DFT (r2SCAN) run on RhAsS [Pmn21] finished: volume = 16.8 Å³ per atom
PET-OMat-S (machine-learned potential) run on SiCN2 [Pmn21] finished: volume = 9.1 Å³ per atom
revPBE+D3 run on olivine-type BeAl2O4 finished: volume = 8.2 Å³ per atom [experimental value: volume 8.12 Å³/atom (298 K, diffraction)]
PET-OMat-S (machine-learned potential) run on O3-NaScO2 finished: volume = 12.0 Å³ per atom [experimental value: volume 11.77 Å³/atom (diffraction)]
DFT (r2SCAN) run on larnite (Ca2SiO4) finished: volume = 12.3 Å³ per atom [experimental value: volume 12.32 Å³/atom (diffraction)]
r2SCAN+rVV10 run on C16H6F4N4 [P21/c] finished: volume = 10.4 Å³ per atom
DFT (r2SCAN) run on Pd8Te [I4/mmm], +2% uniaxial strain along [001] finished: volume = 15.6 Å³ per atom
DFT (r2SCAN) run on TiNi2Pd3 intermetallic [Cmmm] finished: volume = 13.4 Å³ per atom
r2SCAN+D4 run on tantalum vanadium oxide TaVO5 [Pnma] finished: volume = 16.4 Å³ per atom [experimental value: volume 16.19 Å³/atom (diffraction)]
r2SCAN+rVV10 run on Sb5Se5S2 [C2/m] finished: volume = 27.0 Å³ per atom
DFT (r2SCAN) run on Pt4Zn3Al intermetallic [I4/mmm] finished: volume = 14.2 Å³ per atom
BEEF-vdW run on hawleyite (CdS) finished: volume = 26.6 Å³ per atom [experimental value: volume 24.81 Å³/atom (diffraction)]
DFT (LDA) run on lead magnesium sulfide Pb4MgS5 [R-3m], under an applied pressure of 0.5 GPa finished: volume = 23.0 Å³ per atom
hybrid DFT (HSE06) run on Sr2CdAl7 [P-4m2] finished: volume = 22.6 Å³ per atom
DFT (r2SCAN) run on Sr3Rh6As5 [Pmmn] finished: volume = 19.0 Å³ per atom
hybrid DFT (HSE06) run on Hf2CAs [P63/mmc], -2% biaxial strain in the (0001) plane finished: volume = 15.4 Å³ per atom
PET-OMat-S (machine-learned potential) run on scheelite-type ScVO4, -0.8% axial strain in the [110] direction finished: volume = 10.8 Å³ per atom [experimental value: unstrained ScVO4 (I41/amd): volume 11.79 Å³/atom (296 K, diffraction)]
DFT (r2SCAN) run on Ba2Ta2O7 [Cmcm] finished: volume = 14.8 Å³ per atom
DFT (r2SCAN) run on MoWIrCo intermetallic [P4/mmm], 1/1 SL finished: volume = 13.9 Å³ per atom
hybrid DFT (HSE06) run on barium strontium iodide Ba2SrI6 [P-62m] finished: volume = 40.8 Å³ per atom
DFT (r2SCAN) run on Hf2CoCuSn2 [P-4m2] finished: volume = 19.0 Å³ per atom
DFT (r2SCAN) run on TiCu [Cmmm] finished: volume = 14.0 Å³ per atom [experimental value: TiCu (P4/mmm): volume 14.08 Å³/atom (diffraction)]
MACE-MPA-0 (machine-learned potential) run on Ir2PtNi intermetallic [Cmcm] finished: volume = 14.0 Å³ per atom
DFT-PBEsol run on magnesium titanium telluride MgTiTe2 [P63/mmc] finished: volume = 23.2 Å³ per atom
r2SCAN+U run on iron titanium oxide Fe11TiO16 [Pnnm] finished: volume = 10.8 Å³ per atom
r2SCAN+rVV10 run on Te3Br [P-1] finished: volume = 36.9 Å³ per atom
DFT (LDA) run on TiVSi [P4/nmm] finished: volume = 13.8 Å³ per atom
SevenNet-0+D3(BJ) (machine-learned potential) run on Ca2GaSbO6 [C2/m] finished: volume = 11.7 Å³ per atom
r2SCAN+rVV10 run on indium zirconium fluoride In2ZrF6 [C2/m] finished: volume = 18.2 Å³ per atom
DFT (r2SCAN) run on V3Ru intermetallic [Immm] finished: volume = 13.2 Å³ per atom
GAM run on Ga2STe2 [Cc] finished: volume = 31.9 Å³ per atom
DFT-PBEsol run on Sc3Y2Ga2N7 [R3m], -2.4% biaxial strain in the (0001) plane finished: volume = 11.1 Å³ per atom